DFT results

## half-Heusler LiAlSi
r²SCAN results
phonon frequency ω of the mode with the highest Raman intensity: 355 1/cm
area percentage of the strongest Raman peak: 58
scattering efficiency of the strongest Raman-active phonon: 720 ×10⁻⁹ per cm per sr
total Raman efficiency S_tot: 1300 ×10⁻⁹ per cm per sr
mean optical dielectric constant: 13.26

## Hf4NiP [P4/mcc], (100) slab, P-terminated, with Hf beneath and, on the other side, Hf-terminated, with Hf and Ni beneath
r²SCAN results
average surface formation energy: 2.19 J/m²
average of the principal surface stresses (mean of both faces, tension positive): 0.5 N/m

## SrMg2Pd2Sn2 [R-3m]
r²SCAN results
lightness in the CIE L*a*b* color space: 72
CIELAB a* (+ red, − green): 13
color parameter b*: 24
C*ab: 27

## MgIn2S4 (magnesium thioindate) [P-42m]
PET-MAD-S 1.6 (machine-learned potential) results
cell volume per atom: 25.4 A^3/atom
experiment: MgIn2S4 (Fd-3m): volume 21.80 Å³/atom (diffraction)

## CeNiGa [P-62m]
r²SCAN results
interband contribution to ε2 at 3 eV: 21
interband contribution to ε2 at 5 eV: 9.6

## Si4C3Ge [Pm]
r²SCAN results
E_f: 0.06 eV/atom

## YRhTeO6 [P-31c]
r²SCAN results
shear modulus: 74.3 GPa
E-modulus: 194 GPa
Poisson ratio (ν): 0.30
ρ_calc: 6.11 g/cm^3
bulk modulus (K): 157 GPa
universal anisotropic index: 0.42

## V12FeGe3 [Pmmm]
r²SCAN results
local magnetic moment on Fe: -1.67 μ_B

## HfZr2Se4 [C2/m]
r²SCAN results
interband contribution to ε2 at 3 eV: 6.7
interband contribution to ε2 at 5 eV: 7.5

## Nb5Te4 [I4/m]
r2SCAN, with independent particles results
film extinction coefficient at 365 nm: 2.21
Re(ñ) of the film at 365 nm: 2.67

## Li2PuTiF8 [I-4]
r2SCAN+U results
absolute value of the spin moment μS at the Pu site (SOC included): 4.29 μ_B
absolute value of the spin moment μS at the Ti site (SOC included): 0.79 μ_B
total spin magnetization with SOC: 5.85 μB per formula unit

## CaAg2Zn10 [Fmmm]
r²SCAN results
maximum ρλ over the transport axes: 13.5 ×10⁻¹⁶ Ω m²

## SeS2 [C2]
r2SCAN and r2SCAN+rVV10 results
remark: signs depend on the cell's orientation
electro-optic coefficient r22: 14.8 pm/V
electro-optic coefficient r12: -8.13 pm/V
electro-optic coefficient r61: -7.26 pm/V
electro-optic coefficient r43: 1.95 pm/V
electro-optic coefficient r63: 1.21 pm/V
electro-optic coefficient r32: 1.14 pm/V

## SrY2Ag [P4mm]
r²SCAN results
interband contribution to ε2 at 3 eV: 6.7
interband contribution to ε2 at 5 eV: 3.9

## RhGaGe2 [Cmcm]
r²SCAN results
reflectance at 450 nm: 55 %
reflectance at 550 nm: 55 %
reflectance at 633 nm: 54 %
reflectance at 650 nm: 55 %

## CrNi2Pt8 [C2/m]
r2SCAN + spin-orbit coupling results
magnetocrystalline anisotropy constant: 2.17 MJ/m³
MAE: 0.72 meV per magnetic atom

## RbVP2S7 [C2]
HSE06 results
lattice parameter a: 8.608 Å
b-axis length: 9.758 Å
lattice parameter c: 6.806 Å

## Ti3Mo2Pt [P4/mmm], at 2 GPa
PBEsol results
cell volume per atom: 15.1 A^3/atom

## MgPtO3 [R3c]
r²SCAN results
E_hull: 21 meV/atom
cohesive energy per atom: 4.76 eV/atom
ρ_calc: 8.46 g/cm^3
SOC-corrected formation energy: -1.589 eV/atom

## ScNi5Zn7 [Imm2]
r²SCAN results
real part of the dielectric function at 633 nm: -6.8
ε2 at 633 nm: 19

## half-Heusler MnPtSb
r²SCAN results
average Mn vibrational frequency ωav: 169 1/cm
average Pt vibrational frequency ωav: 104 1/cm
average Sb vibrational frequency ωav: 141 1/cm

## SrPd2P2 [I4/mmm]
HSE06 results
calculated bandgap: 0.00 eV
experiment: band gap 0 eV (a metal, no gap)

## Cs2Pm2PaSe6 [C2/m]
r2SCAN+rVV10 shifted to the HSE06 gap results
remark: 4f levels left out
calculated absorption onset energy minus bandgap: 0.06 eV
optical absorption edge at 10 μm⁻¹ (direct transitions only): 4.26 eV
589 nm absorption coefficient due to k-conserving transitions: 1.4 per μm
ideal solar conversion efficiency of a 0.5 micron thick PV cell without phonon-assisted absorption: 15.4 %

## tetragonal lanthanum orthovanadate, 1.5 GPa
PBEsol results
lowest optical-branch frequency at the BZ center (negative for an imaginary mode): 69.70 1/cm
mean high-frequency relative permittivity: 4.281
orientationally averaged refractive index in the long-wavelength limit: 2.069
birefringence n∥ − n⊥ relative to the optic axis: 0.226

## SrCd2Sb2 [P-3m1]
PBEsol results
E_f: -0.50 eV/atom

## Ti2CoZn [P4/mmm]
PET-OMat-S (machine-learned potential) results
cell volume per atom: 14.3 A^3/atom

## Sr2CdAs2 [Cmc2_1], (100) slab, film 6.6 angstroms in thickness
HSE06 results
calculated bandgap: 0.95 eV

## ZnBeSe2 [I-42d], at 300 kelvin
r²SCAN results
50% thermal conductivity accumulation frequency: 50 1/cm
90% thermal conductivity accumulation frequency: 142 1/cm

## SrLa5Zn6 [Cmmm]
r²SCAN results
single-crystal elastic constant C11: 83.5 GPa
single-crystal elastic constant C12: 19.3 GPa
single-crystal elastic constant C13: 34.5 GPa
single-crystal elastic constant C22: 83.7 GPa
single-crystal elastic constant C23: 33.5 GPa
single-crystal elastic constant C33: 67.3 GPa

## Zr4CSb2N [P-3m1]
r²SCAN results
C-site Vzz: 0.12 ×10²¹ V/m²
C quadrupolar asymmetry parameter ηQ: 0.00
Sb-site Vzz: -15.7 ×10²¹ V/m²
Sb quadrupolar asymmetry parameter ηQ: 0.00
magnitude of the Sb quadrupole coupling constant: 206 MHz
highest nuclear quadrupole resonance frequency of antimony: 61.7 MHz

## TiS2 (titanium disulphide) [R-3m], valence-band holes
HSE06 + spin-orbit coupling results
absolute Seebeck coefficient S(T = 300 K) at doping level N = 1e+18 cm⁻³: 426 uV/K
absolute Seebeck coefficient S(T = 300 K) at doping level N = 1e+19 cm⁻³: 240 uV/K
absolute Seebeck coefficient S(T = 300 K) at doping level N = 1e+20 cm⁻³: 108 uV/K
absolute Seebeck coefficient S(T = 300 K) at doping level N = 1e+21 cm⁻³: 24 uV/K

## 2H-MoSeS [P63mc], interstitial H
r2SCAN+rVV10 with HSE06 band edges results
free-to-bound emission linewidth at 300 K (hole capture in charge state 0): 0.19 eV